Calculated properties

According to r2SCAN meta-GGA, CuInHfSe3 (P21/m) has an electron effective mass along b of 0.40 m₀, an electron effective mass perpendicular to the bc plane of 0.85 m₀ and a me* along c of 1.7 m₀.
At the r2SCAN meta-GGA level, Co3PtSi4 (R3) shows an enthalpy of formation of -0.4 eV per atom.
At the r2SCAN+D4 level, orthorhombic GeSe shows a theoretical Eg of 1.1 eV. Measurements on GeSe (Pnma) find a band gap of 1.0 eV (single crystal, optical absorption).
At the r2SCAN with HSE06 band edges level, the H_i defect in scheelite-type BaMoO4 (remark: further charges may be stable) shows a (+/−) charge transition level above the VBM of 4.32 eV and a (+/−) charge transition level below the CBM of 1.26 eV.
According to r2SCAN meta-GGA, LiNbO3-type ZnSnO3 (R3c) has a total magnetic moment per atom of 0.0 μB per atom.
According to r2SCAN meta-GGA, Sc2AgGa2 (P4/mbm) has an avg. Bader vol. (Sc) of 12.4 Å³, an avg. Bader vol. (Ag) of 25.0 Å³ and an avg. Bader vol. (Ga) of 22.3 Å³.
At the r2SCAN+rVV10 level, Al3Sc(111) on top of VSi-terminated V3Si(001) shows an interfacial work of separation of 3.34 J/m^2, an adhesion work (no more than twice the surface energy of the metal) of 3.00 J/m^2, a contact angle θ of 0 degrees and an interlayer distance at the interface of 2.14 Å.
According to HSE06 hybrid DFT, Cl on O's site in tetragonal PbTiO3 (P4mm) (site 1b at 0.5 0.5 0.84) (remark: further charges may be stable) has an emission FWHM at room temperature for hole capture in charge state 0 of 0.66 eV.
According to r2SCAN meta-GGA, V4Co2C (Fd-3m) has a total magnetic moment per atom of 0.5 μB per atom.
At the r2SCAN meta-GGA level, MgIn12Sn3 (P4/mmm) shows a per-atom electron population of the occupied In(5s) states of 1.3, an occupied In 5s band center relative to the Fermi level of -4.59 eV, a per-atom electron population of the occupied In(5p) states of 1.8, an occupied In 5p band center relative to the Fermi level of -3.68 eV, a per-atom electron population of the occupied Sn(5s) states of 1.6 and an occupied Sn 5s band center relative to the Fermi level of -6.45 eV.
At the r2SCAN meta-GGA level, La4InGe3 (Pmm2) shows a mean net atomic charge of La from Bader analysis of 1.26 e, a mean net atomic charge of In from Bader analysis of -1.03 e and a mean net atomic charge of Ge from Bader analysis of -1.34 e.
At the r2SCAN+U shifted to the HSE06 gap level, AcCrRuO6 (C2) shows a static refractive index n(0) of 2.38, a high-frequency dielectric constant ε∞ of 5.68, an index of refraction n for 589 nm light of 2.73, a birefringence in the long-wavelength limit of 0.238, a birefringence at 589 nm of 0.426 and a direct optical absorption onset E_onset at 1 μm⁻¹ of 2.31 eV.
According to r2SCAN+rVV10, Ba2CuAsO (P21/m) (at 300 kelvin) has a 50% thermal conductivity accumulation frequency of 39 1/cm and a 90% thermal conductivity accumulation frequency of 91 1/cm.
At the HSE06 hybrid DFT level, SmHP4O12 (P-1) (remark: 4f levels left out) shows a theoretical minimum direct band gap of 7.98 eV.
According to PET-OMat-S (machine-learned potential), Zn2Ni3Si (R-3m) has a lowest zone-centre optic mode frequency (negative when imaginary) of -33.90 1/cm.
At the a dielectric-dependent hybrid+SOC level, SrHfO3/KTa0.75Nb0.25O3 on KTa0.75Nb0.25O3(001) (remark: this method failed a lab check: barrier for electrons) shows a conduction-band offset (KTa0.75Nb0.25O3 minus SrHfO3) of -2.62 eV.